1. Li₂ZnSi (space group P6₃/mmc, #194): PBEsol resistivity ρ at 300 K 16.6 micro-ohm cm; vs measured: resistivity 118 μΩ cm (300 K)
2. 550 °C-grown SnS + 50% SnSe alloy (anion share 0.9, Na dopant at 10^19.6 atoms/cm³): VASP (PBEsol with hybrid band edges) log₁₀ of the hole density in cm⁻³ 19.63, log10 of the compensating charge concentration in cm⁻³ 14.69, log₁₀ of the solubility C_sol in cm⁻³ 20.21, dopant chemical potential relative to saturation -0.232 eV
3. Rb₂PtTe₂ (space group Immm, #71): r2SCAN+rVV10 net magnetic moment μ 0.00 μ_B/atom
4. palladium trichloride (space group Immm, #71): r2SCAN+rVV10 atomic volume 21.6 Å^3/atom
5. Ba₂PtAg (space group Pmn2₁, #31), (010)-oriented surface: r2SCAN surface formation energy 0.52 J m-2
6. KNaHI (space group P4mm, #99): revPBE calculated bandgap energy 3.57 eV
7. potassium graphite (space group R3m, #160): r2SCAN+rVV10 minimum plasma frequency over polarization directions 1.48 eV, solar absorptivity of a planar surface 50 %, LSPR quality factor −ε′/ε″ (λ = 633 nm) 2.74, reflectance (633 nm) 57 %
8. Li₂Pd₂Sn (space group R3̄m, #166): r2SCAN, for the best-conducting or the mean polarisation (remark: above a zero of ε1 at 4.32 eV that is too damped to count) lowest plasmon energy for the electric field along the most conductive direction or averaged over directions 12.69 eV